Ag6SrF8 in R-3, No. 148 (uniaxial [1-100] strain of -1.5%) was studied in DFT (r2SCAN), where its mean atomic volume equals 15.6 Å³ per atom.

Al3GaN4 in Amm2, No. 38 (uniaxial [100] strain of +1%) was studied in DFT-PBEsol, where its mean atomic volume equals 10.8 Å³ per atom.

Hg3MgSTe3 in Pmm2, No. 25 was studied in PET-OMAD-S (machine-learned potential), where its mean atomic volume equals 31.3 Å³ per atom.

Within DFT (r2SCAN), Sn2Pt2Ca in P21/m, No. 11 is found to have a mean atomic volume of 22.5 Å³ per atom.

Within DFT-PBEsol, PtPdOCl2 in C2/c, No. 15 is found to have a mean atomic volume of 20.1 Å³ per atom.

Within DFT (r2SCAN), AlCaC in R-3m, No. 166 is found to have a mean atomic volume of 16.8 Å³ per atom.

Ag2KPS4 in I-42m, No. 121 was studied in DFT (r2SCAN), where its mean atomic volume equals 22.7 Å³ per atom. When it is measured, the volume is 22.56 Å³/atom (diffraction).

BiCdP in C2, No. 5 was studied in r2SCAN+rVV10, where its mean atomic volume equals 27.2 Å³ per atom.

Cu2InAlO4 in P2/m was studied in DFT-PBEsol, where its mean atomic volume equals 11.7 Å³ per atom.

Pt6Zr3Y2Sb6 in Cm, No. 8 was studied in DFT (r2SCAN), where its mean atomic volume equals 23.4 Å³ per atom.

CuPdSe4 in P2/m, No. 10 was studied in DFT (r2SCAN), where its mean atomic volume equals 21.6 Å³ per atom.

NiCoNbSi2 in F222, No. 22 was studied in SevenNet-0 (machine-learned potential) (remark: doubtful: it relaxed to a cell whose proportions differ from the given one's by over 8%), where its mean atomic volume equals 13.0 Å³ per atom.

Within PBE+U, NaCo4F13 in I-4 is found to have a mean atomic volume of 11.7 Å³ per atom.

Within DFT (r2SCAN), Rh8Zn5B4 in Cmmm is found to have a mean atomic volume of 11.9 Å³ per atom.

Within DFT (r2SCAN), BeHgS2 in Pna21, No. 33 is found to have a mean atomic volume of 19.3 Å³ per atom.

Within DFT (r2SCAN), L12 Pd3V is found to have a mean atomic volume of 14.5 Å³ per atom. Experiment gives Pd3V (I4/mmm) a volume of 14.34 Å³/atom (diffraction).

Within PET-MAD-S 1.6 (machine-learned potential), Zr2Cu in C2/m, No. 12 (pressure: 2.5 GPa) is found to have a mean atomic volume of 19.0 Å³ per atom. Experimentally, Zr2Cu (I4/mmm) at ambient pressure has a volume of 19.33 Å³/atom (diffraction).

Within r2SCAN+rVV10, Pu3KBr8 in Pm-3m, No. 221 is found to have a mean atomic volume of 31.9 Å³ per atom.

Ti2Y2O7 in P21, No. 4 was studied in DFT (r2SCAN), where its mean atomic volume equals 11.7 Å³ per atom. Experiment gives Ti2Y2O7 (Fd-3m) a volume of 11.70 Å³/atom (293 K, diffraction).

Mg2Ba2P2O in I4/mmm, No. 139 was studied in DFT-PBEsol, where its mean atomic volume equals 21.9 Å³ per atom.

Within r2SCAN+U, K11LiMn4O16 in I-42m is found to have a mean atomic volume of 16.7 Å³ per atom. As measured, it has a volume of 16.95 Å³/atom (diffraction).

Fr2BiInI6 in Fm-3m was studied in r2SCAN+rVV10, where its mean atomic volume equals 48.0 Å³ per atom.

Ti8AgAuGa6 in I4/mmm was studied in DFT (r2SCAN), where its mean atomic volume equals 15.7 Å³ per atom.

Ga2Ca3O6 in I4/mmm, No. 139 was studied in MACE-MPA-0 (machine-learned potential), where its mean atomic volume equals 12.8 Å³ per atom.

Within DFT (r2SCAN), Fe4InSb12 in Im-3 is found to have a mean atomic volume of 23.2 Å³ per atom.

IrSiSe in P21/c, No. 14 was studied in AM05, where its mean atomic volume equals 17.0 Å³ per atom.

Within r2SCAN+D3(BJ), Sc4O4I3Br in Cm, No. 8 is found to have a mean atomic volume of 21.6 Å³ per atom.

Al2SSe2 in C2/m, No. 12 was studied in DFT (LDA), where its mean atomic volume equals 19.5 Å³ per atom.

SiH3F in P21/c, No. 14 was studied in rVV10, where its mean atomic volume equals 12.5 Å³ per atom.

Within DFT (r2SCAN), L21 AlFe2Ti is found to have a mean atomic volume of 12.1 Å³ per atom.

Within WC, La5ScIn2N2 in I4/mmm is found to have a mean atomic volume of 24.9 Å³ per atom.

MnSn4 in Fmmm was studied in DFT (r2SCAN), where its mean atomic volume equals 25.4 Å³ per atom.